- CuIn4Sr (No. 63): r2SCAN meta-GGA G-modulus 26.8 GPa, modulus of elasticity 68.3 GPa, ν 0.27, D_calc 6.95 g/cm3, modulus of hydrostatic compression 50.3 GPa, universal elastic anisotropy (A_U) 0.34
- AgNb2Pt9 (No. 123): r2SCAN meta-GGA G-modulus 91.1 GPa, modulus of elasticity 243 GPa, ν 0.33, D_calc 18.1 g/cm3, modulus of hydrostatic compression 245 GPa, universal elastic anisotropy (A_U) 0.39
- Ga3Ir4La2Mg (No. 115): r2SCAN meta-GGA G-modulus 37.7 GPa, modulus of elasticity 103 GPa, ν 0.37, D_calc 11.1 g/cm3, modulus of hydrostatic compression 131 GPa, universal elastic anisotropy (A_U) 0.28
- SrLaFeO4 (I4mm): r2SCAN+U G-modulus 77 GPa, modulus of elasticity 198 GPa
- CuSbTeSe (P3m1): r2SCAN+rVV10 G-modulus 25 GPa, modulus of elasticity 66 GPa
- Al2O14P4Sr (No. 2): r2SCAN meta-GGA G-modulus 59.6 GPa, modulus of elasticity 147 GPa, ν 0.24, D_calc 3.39 g/cm3, modulus of hydrostatic compression 87.6 GPa, universal elastic anisotropy (A_U) 0.97
- Sb2Se (No. 12): r2SCAN+rVV10 G-modulus 22.1 GPa, modulus of elasticity 56.3 GPa, ν 0.27, D_calc 6.23 g/cm3, modulus of hydrostatic compression 40.8 GPa, universal elastic anisotropy (A_U) 2.6
- AlAuGa (No. 216): r2SCAN meta-GGA G-modulus 30.9 GPa, modulus of elasticity 84.8 GPa, ν 0.37, D_calc 8.90 g/cm3, modulus of hydrostatic compression 110 GPa, universal elastic anisotropy (A_U) 0.83
- NiAs-type CrSe: r2SCAN meta-GGA G-modulus 22.4 GPa, modulus of elasticity 61.9 GPa, ν 0.38, D_calc 5.65 g/cm3, modulus of hydrostatic compression 84.7 GPa, universal elastic anisotropy (A_U) 0.79; vs observed: density 6.1 g/cm³ (hexagonal, 298 K)
- MnW3 (No. 225): r2SCAN meta-GGA G-modulus 112 GPa, modulus of elasticity 293 GPa
- TaFe2 (P63/mmc): r2SCAN meta-GGA G-modulus 103 GPa, modulus of elasticity 263 GPa; vs observed: Young's modulus 282 GPa (nanoindentation)
- Li2PdGe (F-43m): r2SCAN+rVV10 G-modulus 39 GPa, modulus of elasticity 103 GPa
- BrO2RbS (No. 59): r2SCAN+rVV10 G-modulus 5.6 GPa, modulus of elasticity 15.0 GPa, ν 0.34, D_calc 3.25 g/cm3, modulus of hydrostatic compression 15.6 GPa, universal elastic anisotropy (A_U) 5.4
- Au4Ga3SiSr2 (No. 115): r2SCAN meta-GGA G-modulus 28.2 GPa, modulus of elasticity 75.9 GPa, ν 0.34, D_calc 9.47 g/cm3, modulus of hydrostatic compression 79.7 GPa, universal elastic anisotropy (A_U) 0.50
- IrY (No. 63): r2SCAN meta-GGA G-modulus 38 GPa, modulus of elasticity 101 GPa
- Cu2O5Si2 (No. 14): r2SCAN+U+rVV10 G-modulus 27 GPa, modulus of elasticity 62 GPa
- epsilon-Fe2O3: r2SCAN+U G-modulus 66 GPa, modulus of elasticity 176 GPa; vs observed: Fe2O3 (R-3c): Young's modulus 228 GPa (298 K); Fe2O3 (trigonal, R-3c): shear modulus 93 GPa (polycrystal, 293 K)
- Hf4PdPt (No. 123): r2SCAN meta-GGA G-modulus 62.3 GPa, modulus of elasticity 164 GPa, ν 0.32, D_calc 14.6 g/cm3, modulus of hydrostatic compression 150 GPa, universal elastic anisotropy (A_U) 0.73
- BiCa2 (No. 139): r2SCAN+rVV10 G-modulus 28 GPa, modulus of elasticity 66 GPa
- B2C2Y (No. 140): r2SCAN meta-GGA G-modulus 123 GPa, modulus of elasticity 302 GPa, ν 0.23, D_calc 4.37 g/cm3, modulus of hydrostatic compression 161 GPa, universal elastic anisotropy (A_U) 1.2; vs observed: B2C2Y (P4/mbm): shear modulus 87 GPa (polycrystal), Young's modulus 207 GPa (polycrystal), bulk modulus 116 GPa (polycrystal)
- AuInTm (No. 189): r2SCAN meta-GGA G-modulus 44.8 GPa, modulus of elasticity 117 GPa, ν 0.30, D_calc 12.1 g/cm3, modulus of hydrostatic compression 96.7 GPa, universal elastic anisotropy (A_U) 1.7
- ordered TiNiIrGa0.5Al0.5 (No. 115): r2SCAN meta-GGA G-modulus 82.1 GPa, modulus of elasticity 218 GPa, ν 0.33, D_calc 10.7 g/cm3, modulus of hydrostatic compression 213 GPa, universal elastic anisotropy (A_U) 1.2
- Ga2La4O (No. 139): r2SCAN meta-GGA G-modulus 25 GPa, modulus of elasticity 66 GPa
- Zn4Cr3P8O28Se (P1): r2SCAN+U G-modulus 35 GPa, modulus of elasticity 89 GPa